{"formula": "rubidium hexaboride", "sg": "No. 221", "xc": "r2SCAN, from the optical spectrum", "free-carrier plasma energy [eV]": 4.31}
{"formula": "K3Ac2NpTe6", "sg": "No. 12", "xc": "r2SCAN+rVV10", "average Bader charge of K [e]": 0.80, "average Bader charge of Ac [e]": 1.91, "average Bader charge of Np [e]": 1.71, "average Bader charge of Te [e]": -1.32}
{"formula": "YTaO4(001) covered by TiAl(101)", "xc": "r2SCAN+rVV10", "remark": "this method failed a lab check: work of separation", "work of separation per unit area [J/m2]": 2.02}
{"formula": "Mg2Ga2Te2S3", "sg": "No. 164", "xc": "r2SCAN+rVV10", "Ga quadrupolar coupling constant CQ (absolute value) [MHz]": 29.8, "highest ν_NQR(Ga) [MHz]": 14.9, "principal component of the electric field gradient at the tellurium site [×10²¹ V/m²]": -12.6, "EFG asymmetry (Te)": 0.00}
{"formula": "ScSbS3", "sg": "No. 11", "case": "free holes", "xc": "HSE06 + SOC", "maximum PF/τ at 300 K [×10¹⁰ W/(m K² s)]": 3.7, "maximum PF/τ at 600 K [×10¹⁰ W/(m K² s)]": 9.5, "maximum PF/τ at 900 K [×10¹⁰ W/(m K² s)]": 16}
{"formula": "TiNiAl2", "sg": "P3m1", "case": "neutral O interstitial, 36-atom cell", "xc": "r2SCAN", "near-Fermi-level density of states (DOS, window half-width ≈ 0.4 eV) [states/eV per atom]": 0.613}
{"formula": "BaZr(AsO4)2", "sg": "No. 12", "xc": "r2SCAN", "remark": "without LO-TO splitting", "maximum zone-center phonon frequency (no LO-TO splitting) [1/cm]": 951}
{"formula": "KNaEuNbO5", "sg": "No. 129", "case": "at 300 kelvin", "xc": "r2SCAN", "a-axis κph within one 100 nm crystallite [W/(m K)]": 2.6, "single-grain lattice thermal conductivity κl (b axis, 100 nm grain) [W/(m K)]": 2.6, "grain-interior phonon thermal conductivity parallel to c at 100 nm grain size [W/(m K)]": 1.6}
{"formula": "La2MgVO6", "sg": "P21/c", "xc": "r2SCAN+U", "calculated minimum direct band gap [eV]": 1.20}
{"formula": "ordered TiGe1.5Si0.5", "sg": "No. 51", "xc": "r2SCAN", "vibrational contribution to the free energy at 50 K [meV per atom]": 40, "vibrational contribution to the free energy at 100 K [meV per atom]": 38, "vibrational contribution to the free energy at 200 K [meV per atom]": 24, "vibrational contribution to the free energy at 298 K [meV per atom]": 1, "vibrational contribution to the free energy at 600 K [meV per atom]": -112, "vibrational contribution to the free energy at 1000 K [meV per atom]": -321}
{"formula": "orthorhombic BaI2", "sg": "Pnma", "xc": "PBEsol", "average volume per atom [Å³/atom]": 40.4, "expt.": "volume 42.18 Å³/atom (diffraction)"}
{"formula": "Ca2MgPd2", "sg": "Immm", "xc": "HSE06", "lowest optical-branch frequency at the BZ center (negative for an imaginary mode) [1/cm]": 91.50}
{"formula": "Rb2Cu(CO3)2", "sg": "C2/m", "xc": "r2SCAN+U", "dNN(C–O) [Å]": 1.25, "dNN(Cu–O) [Å]": 1.95, "dNN(Rb–O) [Å]": 2.85}
{"formula": "CuInAl4S8", "sg": "R3m", "xc": "r2SCAN", "Cu RMS displacement per axis at 298 K [Å]": 0.106, "In RMS displacement per axis at 298 K [Å]": 0.090, "Al RMS displacement per axis at 298 K [Å]": 0.088, "S RMS displacement per axis at 298 K [Å]": 0.081}
{"formula": "Sr6SnO8", "sg": "No. 225", "xc": "HSE06", "average volume per atom [Å³/atom]": 17.3}
{"formula": "AgBiIn4S8", "sg": "No. 160", "xc": "r2SCAN", "dNN(In–S) [Å]": 2.50, "dNN(Ag–S) [Å]": 2.51, "dNN(Bi–S) [Å]": 2.70}
{"formula": "CdS/ZnSe1−xTex (x = 0.1875) interface, strained to Cd0.375Mg0.625S (001)", "xc": "HSE06 + SOC", "ΔEc (ZnSe0.8125Te0.1875 relative to CdS) [eV]": 0.806, "ΔEv (CdS relative to ZnSe0.8125Te0.1875) [eV]": -0.859, "calculated bandgap of CdS [eV]": 2.072, "calculated bandgap of ZnSe0.8125Te0.1875 [eV]": 2.019}
{"formula": "ordered Hf0.25Ti0.75Si", "sg": "No. 6", "xc": "r2SCAN", "modulus of elasticity in shear [GPa]": 104, "E-modulus [GPa]": 254, "Poisson's ratio ν": 0.23, "crystallographic density Dx [g/cc]": 5.88, "bulk modulus of elasticity [GPa]": 155, "universal anisotropy index (5G_V/GR + KV/KR − 6)": 0.35}
{"formula": "In2AlGaSe4", "sg": "No. 1", "xc": "r2SCAN", "crystallographic density Dx [g/cc]": 4.853, "⟨dNN⟩ [Å]": 2.525, "lattice parameter a [Å]": 6.460, "lattice constant b [Å]": 6.719, "cell length c [Å]": 6.738, "avg. distance from Al to its 4 NNs [Å]": 2.398}
{"formula": "K3GaF6", "sg": "R-3", "xc": "r2SCAN", "mh* (ab plane) [m0]": 25, "mh* along c [m0]": 29}
{"formula": "C18H24CdN10O6", "sg": "No. 2", "case": "free holes", "xc": "r2SCAN + SOC", "remark": "The holes are so heavy that they may hop rather than move in bands, which the calculation assumes", "maximum PF/τ at 300 K [×10¹⁰ W/(m K² s)]": 3.6, "maximum PF/τ at 900 K [×10¹⁰ W/(m K² s)]": 3.5}
{"formula": "MgRuAl", "sg": "No. 107", "xc": "r2SCAN", "lightness (L*)": 71, "colour parameter a*": 1, "CIELAB yellow-blue coordinate b*": -4, "metric chroma C*ab": 5}
{"formula": "CrRh3", "sg": "No. 187", "case": "(11-20)-oriented surface, 4.0 Å thick film", "xc": "HSE06", "remark": "doubtful: it includes the strain energy of another functional's geometry", "γ_surf [J/m2]": 2.50}
{"formula": "Hf3Te2", "sg": "No. 139", "case": "(001) in-plane biaxial strain of +2.4%, no out-of-plane cell relaxation", "xc": "r2SCAN+D3(BJ)", "⟨dNN⟩ [Å]": 2.966, "min. Te–1NN distance [Å]": 2.962, "maximum first-shell Te–neighbour separation r_max [Å]": 2.981}